First-principles data

MnAsO4 (C2/c) by r2SCAN+U -> mean atomic volume 11.2 Å^3/atom; vs experimental value: MnAsO4 (P21/c): volume = 11.89 Å³/atom (293 K, diffraction)
HfSiC2 (P3m1), +1.6% (0001) biaxial strain by SevenNet-l3i5+D3(BJ) (machine-learned potential) -> mean atomic volume 13.4 Å^3/atom